Crystal & Space group & Case & Functional & Remark & Result & experiment \\
\hline
HMnOCl & Cmc2$_1$, #36 & - & GW (G0W0@r2SCAN) & - & calculated band gap 4.89 eV & - \\
dithorium oxide phosphate & Cmce, #64 & C at the O position (CO), 16g site at (0.17, 0.18, 0.42), under growth conditions most favorable to the defect & r2SCAN with HSE06 band edges & further charges may be stable & formation energy with Fermi level at valence band top (charge -2) 12.81 eV & - \\
Er2SiO5 & P21/c & - & DFT-r2SCAN & - & volume 12.1 Å³/atom & volume = 12.28 Å³/atom (diffraction) \\
AgHg2AlTe4 & I-42m & - & HSE06, intrinsic part, bands filled at 300 K & - & spin Hall conductivity in HSE06 -5 ħ/e S/cm; spin Hall conductivity in HSE06 with the spin along its own flow 0 ħ/e S/cm & - \\
CuGa$_3$P$_2$Se$_2$ & P$\bar{4}$m2, #115 & holes & HSE06 with spin–orbit coupling & - & highest power factor over relaxation time (with a coefficient of at least 100 microvolt per K, 300 K) 12 ×10¹⁰ W/(m K² s) & - \\
NaAlSe2 & P-3m1 & - & DFT (LDA) & - & elastic Debye temperature 339.2 K & - \\
CaHfO3/KTa0.75Nb0.25O3 on SrTiO3(001) & - & - & a dielectric-dependent hybrid with spin–orbit coupling & this method failed a lab check: barrier for electrons & electron barrier from the first layer into the second -3.114 eV & - \\
BaMg$_3$GeN$_4$ & Cm, #8 & at a temperature of 300 K & DFT-r2SCAN & - & lattice thermal conductivity 6.7 W/(m K); isotopically pure lattice thermal conductivity 6.9 W/(m K); lattice thermal conductivity in 100 nm grains 4.3 W/(m K); lattice thermal diffusivity 2.9 mm²/s; isochoric heat capacity 2.32 MJ/(m³ K); heat capacity weighted anharmonic linewidth percent of frequency 1.4 & - \\
La$_4$Pd$_2$Zn$_2$BC & I4/mmm, #139 & uniaxial strain ∥ [100]: +1.2% & DFT-r2SCAN & - & lattice constant c 8.055 Å; density 6.536 g/cm³; mean distance to the nearest neighbour 2.492 Å; shortest distance from B to its first shell of neighbours 1.940 Å; longest distance from B to its first shell of neighbours 1.940 Å; mean transverse strain -0.432 % & - \\
MgZn$_2$Te$_3$ & Cc, #9 & - & G0W0@r2SCAN, before the exciton & - & calculated band gap by G0W0, before the exciton 3.00 eV & - \\
rhombohedral BaBiO3 & R-3 & Au substituting for Bi (site 2 of 2), 1 in 6 & DFT-PBEsol & - & density of states within about 0.4 eV of the Fermi level 0.069 states/eV per atom & - \\
WMoSe$_4$ & P$\bar{6}$m2, #187 & - & DFT-HSE06 & - & calculated least direct gap 1.66 eV & WMoSe4 (alloy, P63/mmc): smallest direct gap = 1.56 eV (optical absorption at room temperature) \\
Zn$_2$GeSiP$_4$ & I$\bar{4}$, #82 & Al at the Si position (AlSi) & DFT-HSE06 & - & transition level above valence band (0/-1) 0.04 eV; transition level below conduction band (0/-1) 1.85 eV & - \\
Y$_2$GaSb & Cmcm, #63 & - & r2SCAN+rVV10 & - & field gradient Vzz (Ga) -5.16 ×10²¹ V/m²; field gradient's asymmetry (Ga) 0.61; quadrupole coupling size (Ga) 21.3 MHz; highest NQR line (Ga) 11.3 MHz; field gradient Vzz (Sb) -1.74 ×10²¹ V/m²; field gradient's asymmetry (Sb) 0.28 & - \\
SrAu2S2 & I41/amd & - & r2SCAN+rVV10 & - & gap slope with pressure -90.4 meV/GPa; calculated gap slope with log volume 3.93 eV; calculated least direct gap slope with log volume 4.71 eV; hydrostatic bulk modulus 43.4 GPa & - \\
Ta$_3$C & Immm, #71 & (011) face & r2SCAN+rVV10 & - & surface energy 3.28 J/m2 & - \\
Ag2MnGaSe4 & I-4 & - & r2SCAN+rVV10 & - & elastic constant (C16) -0.4 GPa & - \\
CaCu$_4$Sn & F$\bar{4}$3m, #216 & - & the RPA on formation and cohesion (on r2SCAN's orbitals) & from white Sn & formation energy by the RPA -0.256 eV per atom & - \\
La5RuPt2 & C2/m & - & DFT-r2SCAN & - & interband ε2 (3 eV) 11; interband ε2 (5 eV) 6.1 & - \\
PtSeCl & P4$_2$/mmc, #131 & - & DFT-r2SCAN & metallic, and in good metals electrons carry most of the heat & bulk over shear modulus 1.93; longitudinal sound speed 2.92 km/s; transverse sound speed 1.62 km/s; mean sound speed 1.80 km/s; Debye temperature 187 K; minimum lattice thermal conductivity 0.42 W/(m K) & - \\
Ba$_4$Cd$_2$As$_3$P & Cm, #8 & - & PBEsol+D3(BJ) & doubtful: it includes the strain energy of another functional's geometry & energy of mixing from Ba2CdAs2 and Ba2CdP2 in the Ibam structure 1.235 meV/atom & - \\
silver aluminum selenide & P3m1, #156 & (10$\bar{1}$1) face, outermost layer a half-occupied layer of Ag, subsurface Se & DFT-r2SCAN & - & mean surface energy 0.29 J/m²; mean tensile surface stress averaged over directions 0.6 N/m & - \\
Ta$_3$Pd$_7$Au$_2$ & I4/mmm, #139 & - & DFT-r2SCAN & - & states at the Fermi level 0.42 per eV per atom & - \\
Y3SiTe2 & C2/c & - & r2SCAN+rVV10 & - & calculated band gap with spin-orbit coupling 0.00 eV & - \\
CaAu$_2$ & P6/mmm, #191 & - & DFT-r2SCAN & - & nearest neighbours (Au–Au) 2.71 Å; nearest neighbours (Ca–Au) 3.24 Å & - \\
cesium pentafluorotellurate(IV) & Pnma, #62 & - & DFT-r2SCAN & - & strongest infrared line 421 cm-1; strongest infrared line's intensity 542 km/mol; total infrared intensity 1555 km/mol; highest polar longitudinal frequency 619 cm-1 & - \\
cesium oxotetrafluorovanadate(V) & Pnma, #62 & - & DFT-r2SCAN & - & energy above hull 0.0 meV/atom; cohesive energy 4.75 eV/atom; density 3.77 g/cm³ & - \\
Cd3Te2Se & Cc & Li on Cd's site, site 4a at 0 0.08 0 & DFT-HSE06 & - & transition level above valence band (0/-1) 0.05 eV; transition level below conduction band (0/-1) 1.42 eV & - \\
Pr$_2$Pt$_3$Si$_5$ & Ibam, #72 & - & DFT-r2SCAN & - & interband ε2 (0.5 eV) 53; interband ε2 (0.75 eV) 39; interband ε2 (1 eV) 31; interband ε2 (1.25 eV) 27; interband ε2 (1.5 eV) 21; interband ε2 (2 eV) 18 & - \\
non-crystalline La$_2$O$_3$–SiO$_2$–Al$_2$O$_3$ (28.7 mol% La$_2$O$_3$, 52.9 mol% SiO$_2$, 18.4 mol% Al$_2$O$_3$) & - & - & r2SCAN+rVV10 & a learned potential made the glass & harmonic heat capacity (500 K) 0.579 J/(g K); harmonic heat capacity (600 K) 0.605 J/(g K) & - \\
Cd4MgZnSe5Te & Cm & - & DFT-r2SCAN & - & energy of formation -0.82 eV/atom & - \\
Ti$_3$C$_2$ & Fddd, #70 & - & DFT-r2SCAN & - & shear modulus 133 GPa; Young's modulus 322 GPa; Poisson ratio 0.21; density 4.59 g/cm³; hydrostatic bulk modulus 183 GPa; universal anisotropy index 0.04 & - \\